Crystal, Space group, Functional, Result, lab value
Mn₂AuSe₄, C2/m, r2SCAN+SOC, magnetic anisotropy constant 0.90 MJ/m³; magnetic anisotropy energy 0.48 meV per magnetic atom; magnetic anisotropy field 4.7 T; magnetic hardness parameter 2.21; bound on the energy product 46 kJ/m³; spin magnetisation 0.48 T, -
FePt₃, P6₃/mmc, r2SCAN+SOC, magnetic anisotropy constant 2.29 MJ/m³; magnetic anisotropy energy 0.84 meV per magnetic atom; magnetic anisotropy field 5.9 T; magnetic hardness parameter 1.74; bound on the energy product 189 kJ/m³; spin magnetisation 0.97 T, "Fe0.25Pt0.75 (alloy, Fm-3m): saturation moment per atom 0.94 μB (4.2 K, magnetization); FePt3 (chemically disordered, Fm-3m): magnetic anisotropy constant 0.006 MJ/m³ (film, uniaxial Ku, disordered by ion irradiation)"
MoPt₆Al, P4/mmm, r2SCAN+SOC, magnetic anisotropy constant -0.71 MJ/m³; magnetic anisotropy energy -0.53 meV per magnetic atom; spin magnetisation 0.12 T, -
Rb₂FeIF₆, I4/mmm, r2SCAN+SOC, magnetic anisotropy constant -0.68 MJ/m³, -
LaCo₄Ga₆, P6̄m2, r2SCAN+SOC, magnetic anisotropy constant 0.16 MJ/m³; magnetic anisotropy energy 0.054 meV per magnetic atom, -
LaY2Ni6, P6/mmm, r2SCAN+SOC, magnetic anisotropy constant 0.67 MJ/m³; magnetic anisotropy energy 0.11 meV per magnetic atom, -
SrMnAl₄, Pmma, r2SCAN+SOC, magnetic anisotropy constant 0.028 MJ/m³; magnetic anisotropy energy 0.021 meV per magnetic atom; magnetic anisotropy field 0.28 T; magnetic hardness parameter 0.76; bound on the energy product 12 kJ/m³; spin magnetisation 0.25 T, -
Pd₄Au, Immm, r2SCAN+SOC, magnetic anisotropy constant 0.23 MJ/m³; magnetic anisotropy energy 0.028 meV per magnetic atom; spin magnetisation 0.16 T, -
TiNiSb, F4̄3m, r2SCAN+SOC, magnetic anisotropy constant -0.086 MJ/m³; magnetic anisotropy energy -0.028 meV per magnetic atom, -
Sr2FeSbO6, I4/m, r2SCAN+SOC, magnetic anisotropy constant -0.22 MJ/m³; magnetic anisotropy energy -0.17 meV per magnetic atom, -
CoNiPt2, Pmmm, r2SCAN+SOC, magnetic anisotropy constant 6.62 MJ/m³; magnetic anisotropy energy 1.1 meV per magnetic atom; magnetic anisotropy field 20 T; magnetic hardness parameter 3.48; spin magnetisation 0.83 T, -
TiVSn, I4/mmm, r2SCAN+SOC, magnetic anisotropy constant 0.12 MJ/m³; magnetic anisotropy energy 0.041 meV per magnetic atom, -
MnAl₂Te₄, Fd3̄m, r2SCAN+SOC, magnetic anisotropy constant 0.17 MJ/m³; magnetic anisotropy energy 0.20 meV per magnetic atom, -
Li(O₂)₄, R3̄m, r2SCAN+SOC, magnetic anisotropy constant -0.31 MJ/m³; magnetic anisotropy energy -0.025 meV per magnetic atom; spin magnetisation 0.33 T, -
Nb₂CrFe, P4/mmm, r2SCAN+SOC, magnetic anisotropy constant 0.33 MJ/m³; magnetic anisotropy energy 0.060 meV per magnetic atom; magnetic anisotropy field 3.4 T; magnetic hardness parameter 2.67; bound on the energy product 11 kJ/m³; spin magnetisation 0.24 T, -
Pd₄Pt, R3̄m, r2SCAN+SOC, magnetic anisotropy constant 2.54 MJ/m³; magnetic anisotropy energy 0.24 meV per magnetic atom; magnetic hardness parameter 6.37; bound on the energy product 16 kJ/m³; spin magnetisation 0.28 T, -
ZnFe₂O₄, R3m, r2SCAN+SOC, magnetic anisotropy constant -0.28 MJ/m³; magnetic anisotropy energy -0.065 meV per magnetic atom; spin magnetisation 0.78 T, "ZnFe2O4 (spinel, Fd-3m): saturation magnetisation 0.088 T (film, nanostructure, sputtered, annealed 500 C in air, nanocrystalline, residual cation disorder, field in plane)"
C₂H₆MnO₆P₂, P1̄, r2SCAN+SOC, magnetic anisotropy constant 0.036 MJ/m³; magnetic anisotropy energy 0.036 meV per magnetic atom; spin magnetisation 0.36 T, -
Co₂Ni₅Pd₂, C2/m, r2SCAN+SOC, magnetic anisotropy constant 0.74 MJ/m³; magnetic anisotropy energy 0.070 meV per magnetic atom; magnetic hardness parameter 1.06; bound on the energy product 164 kJ/m³; spin magnetisation 0.91 T, -
MnRuRhGa, F4̄3m, r2SCAN+SOC, magnetic anisotropy constant 2.32 MJ/m³; magnetic anisotropy energy 0.78 meV per magnetic atom, -
Zr₃V₂Ge₃, P6₃/mcm, r2SCAN+SOC, magnetic anisotropy constant -0.72 MJ/m³; magnetic anisotropy energy -0.31 meV per magnetic atom, -
ScV₂Pt₉, P4/mmm, r2SCAN+SOC, magnetic anisotropy constant 0.96 MJ/m³; magnetic anisotropy energy 0.55 meV per magnetic atom; spin magnetisation 0.16 T, -
Ta4FeNi, P4/mcc, r2SCAN+SOC, magnetic anisotropy constant -5.07 MJ/m³; magnetic anisotropy energy -3.0 meV per magnetic atom; spin magnetisation 0.10 T, -
MnSnF4, C2, r2SCAN+SOC, magnetic anisotropy constant 0.080 MJ/m³; magnetic anisotropy energy 0.045 meV per magnetic atom, -